With PBEsol, we obtain for LiMgRhSn in F-43m a lowest zone-center optical phonon frequency (negative if imaginary) of 148.2 1/cm, an orientation-averaged linear thermal expansion coefficient αL(300 K) of 14.28 ppm/K, a heat-capacity-weighted average of the mode Grüneisen parameters at 300 K of 1.765, a heat capacity at 300 K under constant pressure of 93.60 J/(mol K) and a 298.15 K entropy of 121.48 J/(mol K).
With PET-OMAD-S (machine-learned potential), we obtain for sulvanite-type Cu3NbSe4 a lowest zone-center optical phonon frequency (negative if imaginary) of 73.45 1/cm, an orientation-averaged linear thermal expansion coefficient αL(300 K) of 9.763 ppm/K, a heat-capacity-weighted average of the mode Grüneisen parameters at 300 K of 0.615, a heat capacity at 300 K under constant pressure of 189.36 J/(mol K) and a 298.15 K entropy of 286.64 J/(mol K).
With PBEsol, we obtain for InBNP in P3m1 a lowest zone-center optical phonon frequency (negative if imaginary) of 128.0 1/cm, an orientation-averaged linear thermal expansion coefficient αL(300 K) of 4.355 ppm/K, a linear thermal expansion coefficient perpendicular to the c axis at 300 K of 5.154 ppm/K, a c-axis coefficient of thermal expansion (CTE) at 300 K of 2.757 ppm/K, a heat-capacity-weighted average of the mode Grüneisen parameters at 300 K of 0.822 and a heat capacity at 300 K under constant pressure of 70.84 J/(mol K).
Calculations on RuCoAl2 in P4/mmm with PET-OMAD-S (machine-learned potential) yield a lowest zone-center optical phonon frequency (negative if imaginary) of 179.3 1/cm, an orientation-averaged linear thermal expansion coefficient αL(300 K) of 8.806 ppm/K, a heat-capacity-weighted average of the mode Grüneisen parameters at 300 K of 1.702, a heat capacity at 300 K under constant pressure of 88.56 J/(mol K) and a 298.15 K entropy of 92.40 J/(mol K).
Calculations on SnSiO4 in I4_1/a with PET-OMAD-S (machine-learned potential) yield a lowest zone-center optical phonon frequency (negative if imaginary) of 153.9 1/cm, an orientation-averaged linear thermal expansion coefficient αL(300 K) of 6.727 ppm/K, a heat-capacity-weighted average of the mode Grüneisen parameters at 300 K of 1.293, a heat capacity at 300 K under constant pressure of 102.78 J/(mol K) and a 298.15 K entropy of 88.68 J/(mol K).
Calculations on hcp Y with PBEsol yield a lowest zone-center optical phonon frequency (negative if imaginary) of 87.96 1/cm, an orientation-averaged linear thermal expansion coefficient αL(300 K) of 7.192 ppm/K, a heat-capacity-weighted average of the mode Grüneisen parameters at 300 K of 0.671, a heat capacity at 300 K under constant pressure of 25.73 J/(mol K) and a 298.15 K entropy of 44.37 J/(mol K). In experiments on it, the linear thermal expansion coefficient is 10.6 10⁻⁶/K (hcp), the Grüneisen parameter is 1 (295 K, from tabulated expansion), the heat capacity is 25.3 J/(mol K) (hexagonal, 298 K) and the standard entropy is 10.62 cal/(mol K) (SOL-A, 298 K).
Calculations on TaMo2 in I4/mmm with PBEsol yield a lowest zone-center optical phonon frequency (negative if imaginary) of 168.2 1/cm, an orientation-averaged linear thermal expansion coefficient αL(300 K) of 4.842 ppm/K, a linear thermal expansion coefficient perpendicular to the c axis at 300 K of 4.758 ppm/K, a c-axis coefficient of thermal expansion (CTE) at 300 K of 5.008 ppm/K, a heat-capacity-weighted average of the mode Grüneisen parameters at 300 K of 1.548 and a heat capacity at 300 K under constant pressure of 71.13 J/(mol K).
With PET-OMAD-S (machine-learned potential), we obtain for rosiaite (PbSb2O6) a lowest zone-center optical phonon frequency (negative if imaginary) of 73.45 1/cm, an orientation-averaged linear thermal expansion coefficient αL(300 K) of 6.891 ppm/K, a heat-capacity-weighted average of the mode Grüneisen parameters at 300 K of 0.816, a heat capacity at 300 K under constant pressure of 174.96 J/(mol K) and a 298.15 K entropy of 204.30 J/(mol K).
Calculations on NaZn2 in Fd-3m with PET-OMAD-S (machine-learned potential) yield a lowest zone-center optical phonon frequency (negative if imaginary) of 96.12 1/cm, an orientation-averaged linear thermal expansion coefficient αL(300 K) of 37.17 ppm/K, a heat-capacity-weighted average of the mode Grüneisen parameters at 300 K of 1.982, a heat capacity at 300 K under constant pressure of 77.10 J/(mol K) and a 298.15 K entropy of 118.11 J/(mol K).
With PET-OMAD-S (machine-learned potential), we obtain for FeSi-type ReSi a lowest zone-center optical phonon frequency (negative if imaginary) of 100.7 1/cm, an orientation-averaged linear thermal expansion coefficient αL(300 K) of 6.491 ppm/K, a heat-capacity-weighted average of the mode Grüneisen parameters at 300 K of 1.750, a heat capacity at 300 K under constant pressure of 44.58 J/(mol K) and a 298.15 K entropy of 55.00 J/(mol K).
Calculations on Ti2ZrC3 in I4/mmm with PET-OMAD-S (machine-learned potential) yield a lowest zone-center optical phonon frequency (negative if imaginary) of 191.9 1/cm, an orientation-averaged linear thermal expansion coefficient αL(300 K) of 6.397 ppm/K, a heat-capacity-weighted average of the mode Grüneisen parameters at 300 K of 1.651, a heat capacity at 300 K under constant pressure of 109.74 J/(mol K) and a 298.15 K entropy of 90.96 J/(mol K).
With PBEsol, we obtain for Ti2HfCN2 in I4/mmm a lowest zone-center optical phonon frequency (negative if imaginary) of 188.1 1/cm, an orientation-averaged linear thermal expansion coefficient αL(300 K) of 7.475 ppm/K, a heat-capacity-weighted average of the mode Grüneisen parameters at 300 K of 2.024, a heat capacity at 300 K under constant pressure of 115.92 J/(mol K) and a 298.15 K entropy of 107.70 J/(mol K).
With PBEsol, we obtain for Cr3Sn in Pm-3n a lowest zone-center optical phonon frequency (negative if imaginary) of 93.66 1/cm, an orientation-averaged linear thermal expansion coefficient αL(300 K) of 8.298 ppm/K, a heat-capacity-weighted average of the mode Grüneisen parameters at 300 K of 1.863, a heat capacity at 300 K under constant pressure of 94.24 J/(mol K) and a 298.15 K entropy of 107.48 J/(mol K).
Calculations on Pd3Lu in Pm-3m with PBEsol yield a lowest zone-center optical phonon frequency (negative if imaginary) of 116.5 1/cm, an orientation-averaged linear thermal expansion coefficient αL(300 K) of 11.37 ppm/K, a heat-capacity-weighted average of the mode Grüneisen parameters at 300 K of 2.146, a heat capacity at 300 K under constant pressure of 100.12 J/(mol K) and a 298.15 K entropy of 155.04 J/(mol K).
With PET-OMAD-S (machine-learned potential), we obtain for chalcopyrite ZnSnAs2 in I-42d a lowest zone-center optical phonon frequency (negative if imaginary) of 58.09 1/cm, an orientation-averaged linear thermal expansion coefficient αL(300 K) of 6.216 ppm/K, a heat-capacity-weighted average of the mode Grüneisen parameters at 300 K of 0.692, a heat capacity at 300 K under constant pressure of 94.92 J/(mol K) and a 298.15 K entropy of 148.76 J/(mol K). As measured, ZnSnAs2 (I-42d) has a heat capacity of 96.4 J/(mol K) and a standard entropy of 163.7 J/(mol K).
With PBEsol, we obtain for CuAl2 in Cmcm a lowest zone-center optical phonon frequency (negative if imaginary) of 92.90 1/cm, an orientation-averaged linear thermal expansion coefficient αL(300 K) of 20.19 ppm/K, a heat-capacity-weighted average of the mode Grüneisen parameters at 300 K of 2.380, a heat capacity at 300 K under constant pressure of 72.57 J/(mol K) and a 298.15 K entropy of 95.13 J/(mol K). As measured, CuAl2 (I4/mcm) has a linear thermal expansion coefficient of 16.1 10⁻⁶/K and a heat capacity of 73.56 J/(mol K) (290 to 373 K, mean over 17-100 C).
Calculations on BaMg2Sb2 in P-3m1 with PBEsol yield a lowest zone-center optical phonon frequency (negative if imaginary) of 69.81 1/cm, an orientation-averaged linear thermal expansion coefficient αL(300 K) of 13.37 ppm/K, a linear thermal expansion coefficient perpendicular to the c axis at 300 K of 11.78 ppm/K, a c-axis coefficient of thermal expansion (CTE) at 300 K of 16.54 ppm/K, a heat-capacity-weighted average of the mode Grüneisen parameters at 300 K of 1.264 and a heat capacity at 300 K under constant pressure of 121.15 J/(mol K).
With PET-OMAD-S (machine-learned potential), we obtain for Heusler ScPd2In in Fm-3m a lowest zone-center optical phonon frequency (negative if imaginary) of 94.13 1/cm, an orientation-averaged linear thermal expansion coefficient αL(300 K) of 14.96 ppm/K, a heat-capacity-weighted average of the mode Grüneisen parameters at 300 K of 2.404, a heat capacity at 300 K under constant pressure of 99.16 J/(mol K) and a 298.15 K entropy of 157.48 J/(mol K).
With PBEsol, we obtain for B2NAs in P-4m2 a lowest zone-center optical phonon frequency (negative if imaginary) of 304.6 1/cm, an orientation-averaged linear thermal expansion coefficient αL(300 K) of 5.082 ppm/K, a linear thermal expansion coefficient perpendicular to the c axis at 300 K of 6.447 ppm/K, a c-axis coefficient of thermal expansion (CTE) at 300 K of 2.350 ppm/K, a heat-capacity-weighted average of the mode Grüneisen parameters at 300 K of 1.193 and a heat capacity at 300 K under constant pressure of 60.12 J/(mol K).
With PBEsol, we obtain for Heusler LiAg2Sn a lowest zone-center optical phonon frequency (negative if imaginary) of 88.53 1/cm, an orientation-averaged linear thermal expansion coefficient αL(300 K) of 23.24 ppm/K, a heat-capacity-weighted average of the mode Grüneisen parameters at 300 K of 2.318, a heat capacity at 300 K under constant pressure of 99.92 J/(mol K) and a 298.15 K entropy of 169.08 J/(mol K).
With PET-OMAD-S (machine-learned potential), we obtain for ZrCoBi in F-43m a lowest zone-center optical phonon frequency (negative if imaginary) of 178.3 1/cm, an orientation-averaged linear thermal expansion coefficient αL(300 K) of 8.004 ppm/K, a heat-capacity-weighted average of the mode Grüneisen parameters at 300 K of 1.477, a heat capacity at 300 K under constant pressure of 71.49 J/(mol K) and a 298.15 K entropy of 101.31 J/(mol K).
Calculations on Ga3Ni2 in P-3m1 with PET-OMAD-S (machine-learned potential) yield a lowest zone-center optical phonon frequency (negative if imaginary) of 119.5 1/cm, an orientation-averaged linear thermal expansion coefficient αL(300 K) of 14.99 ppm/K, a linear thermal expansion coefficient perpendicular to the c axis at 300 K of 16.10 ppm/K, a c-axis coefficient of thermal expansion (CTE) at 300 K of 12.79 ppm/K, a heat-capacity-weighted average of the mode Grüneisen parameters at 300 K of 1.999 and a heat capacity at 300 K under constant pressure of 120.55 J/(mol K).
With PBEsol, we obtain for TaRhCo2 in P4/mmm a lowest zone-center optical phonon frequency (negative if imaginary) of 139.1 1/cm, an orientation-averaged linear thermal expansion coefficient αL(300 K) of 7.694 ppm/K, a heat-capacity-weighted average of the mode Grüneisen parameters at 300 K of 2.030, a heat capacity at 300 K under constant pressure of 96.64 J/(mol K) and a 298.15 K entropy of 119.72 J/(mol K).
Calculations on calcite LuBO3 in R-3c with PET-OMAD-S (machine-learned potential) yield a lowest zone-center optical phonon frequency (negative if imaginary) of 86.90 1/cm, an orientation-averaged linear thermal expansion coefficient αL(300 K) of 10.38 ppm/K, a heat-capacity-weighted average of the mode Grüneisen parameters at 300 K of 1.334, a heat capacity at 300 K under constant pressure of 88.35 J/(mol K) and a 298.15 K entropy of 110.05 J/(mol K). Measurements on LuBO3 (R-3c) find a linear thermal expansion coefficient of -0.33 10⁻⁶/K (in the basal plane, 293 K, high-temperature powder XRD).
Calculations on perovskite KZnF3 in Pm-3m with PBE yield a lowest zone-center optical phonon frequency (negative if imaginary) of 115.4 1/cm, an orientation-averaged linear thermal expansion coefficient αL(300 K) of 16.30 ppm/K, a heat-capacity-weighted average of the mode Grüneisen parameters at 300 K of 1.296, a heat capacity at 300 K under constant pressure of 116.25 J/(mol K) and a 298.15 K entropy of 155.45 J/(mol K). Measurements on it find a linear thermal expansion coefficient of 15 10⁻⁶/K (295 K, X-ray diffraction).
Calculations on scheelite-type SrMoO4 with PET-OMAD-S (machine-learned potential) yield a lowest zone-center optical phonon frequency (negative if imaginary) of 90.12 1/cm, an orientation-averaged linear thermal expansion coefficient αL(300 K) of 12.60 ppm/K, a heat-capacity-weighted average of the mode Grüneisen parameters at 300 K of 1.165, a heat capacity at 300 K under constant pressure of 117.24 J/(mol K) and a 298.15 K entropy of 138.06 J/(mol K). Experiment gives it a linear thermal expansion coefficient of 11.5 10⁻⁶/K (powder, 298 to 1273 K, high-temperature X-ray diffraction), a Grüneisen parameter of 0.995 (298 K, Hill average from single-crystal elastic constants, ultrasonic pulse), a heat capacity of 27.982 cal/(mol K) (298 K) and a standard entropy of 30.8 cal/(mol K) (298 K).
With PET-OMAD-S (machine-learned potential), we obtain for hexagonal MoP (at p = 2 GPa) a lowest zone-center optical phonon frequency (negative if imaginary) of 402.6 1/cm, an orientation-averaged linear thermal expansion coefficient αL(300 K) of 6.188 ppm/K, a linear thermal expansion coefficient perpendicular to the c axis at 300 K of 8.323 ppm/K, a c-axis coefficient of thermal expansion (CTE) at 300 K of 1.917 ppm/K, a heat-capacity-weighted average of the mode Grüneisen parameters at 300 K of 1.635 and a heat capacity at 300 K under constant pressure of 42.44 J/(mol K).
With PET-OMAD-S (machine-learned potential), we obtain for full-Heusler HfPd2In a lowest zone-center optical phonon frequency (negative if imaginary) of 91.39 1/cm, an orientation-averaged linear thermal expansion coefficient αL(300 K) of 13.34 ppm/K, a heat-capacity-weighted average of the mode Grüneisen parameters at 300 K of 2.567, a heat capacity at 300 K under constant pressure of 100.28 J/(mol K) and a 298.15 K entropy of 173.84 J/(mol K).
With PET-OMAD-S (machine-learned potential), we obtain for A15 Mo3Ge in Pm-3n a lowest zone-center optical phonon frequency (negative if imaginary) of 134.6 1/cm, an orientation-averaged linear thermal expansion coefficient αL(300 K) of 6.389 ppm/K, a heat-capacity-weighted average of the mode Grüneisen parameters at 300 K of 1.723, a heat capacity at 300 K under constant pressure of 93.24 J/(mol K) and a 298.15 K entropy of 113.00 J/(mol K).
Calculations on cubic double perovskite Ba2MgWO6 with PBEsol yield a lowest zone-center optical phonon frequency (negative if imaginary) of 118.8 1/cm, an orientation-averaged linear thermal expansion coefficient αL(300 K) of 10.41 ppm/K, a heat-capacity-weighted average of the mode Grüneisen parameters at 300 K of 1.687, a heat capacity at 300 K under constant pressure of 203.0 J/(mol K) and a 298.15 K entropy of 223.2 J/(mol K). In the lab, it shows a linear thermal expansion coefficient of 11.9 10⁻⁶/K (298 to 1473 K, high-temperature X-ray diffraction).
With PET-OMAD-S (machine-learned potential), we obtain for AgAl in I4_1/amd a lowest zone-center optical phonon frequency (negative if imaginary) of 109.2 1/cm, an orientation-averaged linear thermal expansion coefficient αL(300 K) of 24.50 ppm/K, a linear thermal expansion coefficient perpendicular to the c axis at 300 K of 30.31 ppm/K, a c-axis coefficient of thermal expansion (CTE) at 300 K of 12.88 ppm/K, a heat-capacity-weighted average of the mode Grüneisen parameters at 300 K of 2.991 and a heat capacity at 300 K under constant pressure of 50.28 J/(mol K).
Calculations on CuAu-ordered GaAlN2 with PBEsol yield a lowest zone-center optical phonon frequency (negative if imaginary) of 251.6 1/cm, an orientation-averaged linear thermal expansion coefficient αL(300 K) of 3.371 ppm/K, a heat-capacity-weighted average of the mode Grüneisen parameters at 300 K of 0.787, a heat capacity at 300 K under constant pressure of 66.16 J/(mol K) and a 298.15 K entropy of 53.64 J/(mol K).